ScRhPdSb (#216)
functional: r2SCAN meta-GGA
D(E<sub>F</sub>): 0.51 per eV per atom

nitric acid monohydrate ((H<sub>3</sub>O)NO<sub>3</sub>) (#161)
functional: r2SCAN+rVV10
atomic volume: 8.7 A^3/atom
lab value: (H3O)NO3 (Pna21): volume 9.20 Å³/atom (diffraction)

Cr<sub>2</sub>Ni<sub>9</sub>Ga (#123)
functional: r2SCAN meta-GGA
saturation magnetic polarisation J<sub>s</sub>: 0.31 T
spin polarization of the density of states at the Fermi level: 88 %

CaCu<sub>3</sub>Se<sub>3</sub> (#148)
functional: r2SCAN meta-GGA
remark: metallic, and in good metals electrons carry most of the heat
B/G ratio: 2.49
speed of sound (longitudinal): 3.97 km/s
transverse sound velocity: 2.03 km/s
mean sound velocity v<sub>m</sub>: 2.27 km/s
Debye temperature T<sub>D</sub>: 248 K
lower limit of lattice thermal conductivity: 0.60 W/mK

niobium dioxyfluoride (NbO<sub>2</sub>F) (#19)
functional: r2SCAN shifted to the HSE06 gap
n<sub>a</sub>(589 nm): 2.15
RI at 589 nm (along b): 2.10
refractive index at 589 nm for light polarized along c: 2.18

PtInGe (#12)
functional: r2SCAN meta-GGA
bulk elastic modulus: 114 GPa

Ba<sub>2</sub>Pt<sub>4</sub>Zn<sub>3</sub>In (#115)
functional: r2SCAN meta-GGA
absorption cross section per unit volume of a small sphere in water from 400 to 700 nm: 23 μm²/μm³
absorption cross section per unit volume of a small sphere in water from 700 to 1350 nm: 5.4 μm²/μm³

TiNbB<sub>2</sub> (#38)
functional: r2SCAN meta-GGA
bulk elastic modulus: 244 GPa

Cu<sub>2</sub>NpI<sub>6</sub> (#12)
functional: r2SCAN+U+rVV10
plasma frequency: 1.00 eV
r.m.s. Fermi speed: 1.63 ×10⁵ m/s
interconnect figure of merit ρλ: 96.4 ×10⁻¹⁶ Ω m²
min. plasma freq.: 0.31 eV
maximum Drude plasma frequency: 1.27 eV
ρλ product along the best axis: 65.5 ×10⁻¹⁶ Ω m²

metaarsenic acid (HAsO<sub>3</sub>) (#14)
functional: r2SCAN+rVV10
splitting of the top two valence bands: 0.00 eV

CuMg3SbF5 (Amm2)
functional: r2SCAN+rVV10
net magnetization: 0.00 μB/atom

Mg<sub>0.6</sub>Zr<sub>0.4</sub>O<sub>1.4</sub> in contact with MoS<sub>2</sub> monolayer
functional: r2SCAN with hybrid band edges
remark: a learned potential made the glass; this method failed its lab check
conduction band offset ΔE<sub>c</sub> (positive if lower in the semiconductor): 2.899 eV
valence band offset ΔE<sub>v</sub> (positive if lower in the insulator): 1.03 eV

WCoPt<sub>2</sub> (#139), (100) facet, 3.8 Å thin film
functional: HSE06 hybrid DFT
theoretical VBM–CBM gap: 0.00 eV

Zn5Al2S8 (I-4m2), at 600 K
functional: r2SCAN meta-GGA
median phonon MFP for thermal transport: 77 nm
median heat-carrier speed: 3.0 km/s
median phonon scattering time for heat-carrying modes: 22 ps

Ca3Co2Te2O12 (P1)
functional: HSE06 hybrid DFT
maximum absolute local magnetic moment on Co (atomic-sphere integration): 3.06 μ_B
maximum absolute local magnetic moment on O (atomic-sphere integration): 0.19 μ_B

MgAg<sub>2</sub>Al (#123)
functional: r2SCAN meta-GGA
ΔE<sub>f</sub>: -0.13 eV/atom

Ca<sub>2</sub>YScS<sub>4</sub> (#10)
functional: r2SCAN meta-GGA
interband contribution to ε<sub>2</sub> at 3 eV: 0.58
interband contribution to ε<sub>2</sub> at 5 eV: 4.1

alpha-Zr<sub>5</sub>Si<sub>4</sub>, dilute limit of P doping
functional: r2SCAN meta-GGA
remark: it replaces Si; with a chemical potential of -1.24 eV for the replaced atom
solution energy relative to the elemental solute: -2.35 eV

C9H12N4S (P-1)
functional: r2SCAN+rVV10
electron occupation of the 2p subshell per carbon atom: 2.7
centroid of the occupied C 2p PDOS (E<sub>VBM</sub> = 0): -5.55 eV
electron occupation of the 1s subshell per hydrogen atom: 0.6
centroid of the occupied H 1s PDOS (E<sub>VBM</sub> = 0): -6.07 eV
electron occupation of the 2p subshell per nitrogen atom: 3.3
centroid of the occupied N 2p PDOS (E<sub>VBM</sub> = 0): -4.99 eV

La<sub>2</sub>Co<sub>2</sub>Ge (#15)
functional: r2SCAN meta-GGA
orbital-resolved DOS at E<sub>F</sub> for La 5d (eV⁻¹ per La atom): 0.44
orbital-resolved DOS at E<sub>F</sub> for La 4f (eV⁻¹ per La atom): 0.065
orbital-resolved DOS at E<sub>F</sub> for Co 3d (eV⁻¹ per Co atom): 0.79
orbital-resolved DOS at E<sub>F</sub> for Ge 4s (eV⁻¹ per Ge atom): 0.022
orbital-resolved DOS at E<sub>F</sub> for Ge 4p (eV⁻¹ per Ge atom): 0.29

ZrRh<sub>2</sub>Pt (#123)
functional: r2SCAN meta-GGA
bulk elastic modulus: 237 GPa

NbMoSeTe3 (P-6m2)
functional: r2SCAN+rVV10
ΔE<sub>f</sub>: -0.52 eV/atom

ZrTiSe2S2 (P2/m), +1.5% biaxial strain in the (100) plane, other dimensions held
functional: optB88-vdW
theoretical minimum vertical band gap: 0.367 eV

Pd<sub>7</sub>AgGe<sub>2</sub> (#139)
functional: r2SCAN meta-GGA
real part of the dielectric function at 633 nm: -7.5
imaginary permittivity ε″ at 633 nm: 15

Sr2MgGe2O7 (P-421m), N on O's site, site 2c at 0 0.5 0.82, in the growth that favours it most
functional: r2SCAN with HSE06 band edges
formation energy with the Fermi level at midgap: 2.62 eV

PdGa<sub>5</sub> (#140), (001) facet, terminated by half a plane of Ga, with 2 Ga beneath
functional: r2SCAN meta-GGA
mean of the two principal surface stresses (tension positive): 1.1 N/m

Ca2YW2O8(AsO4) (I41/a)
functional: r2SCAN meta-GGA
avg. on-site spring constant k of Ca: 112 N/m
avg. on-site spring constant k of Y: 225 N/m
avg. on-site spring constant k of W: 958 N/m
avg. on-site spring constant k of As: 733 N/m
avg. on-site spring constant k of O: 268 N/m

WRe<sub>3</sub> (#187)
functional: r2SCAN meta-GGA
bulk elastic modulus: 358 GPa

geikielite (magnesium titanate), holes
functional: HSE06 + SOC
max. power factor/τ (T = 300 K): 33 ×10¹⁰ W/(m K² s)
max. power factor/τ (T = 600 K): 43 ×10¹⁰ W/(m K² s)
max. power factor/τ (T = 900 K): 43 ×10¹⁰ W/(m K² s)

V5MoRu4 (P4/mmm)
functional: r2SCAN meta-GGA
m(Mo): -0.17 μ_B

La<sub>2</sub>V<sub>3</sub>Si<sub>4</sub> (#14)
functional: r2SCAN meta-GGA
theoretical VBM–CBM gap: 0.00 eV

Ca<sub>3</sub>Pt<sub>3</sub>In (#63)
functional: r2SCAN meta-GGA
Fermi-level DOS including spin-orbit effects: 0.37 per eV per atom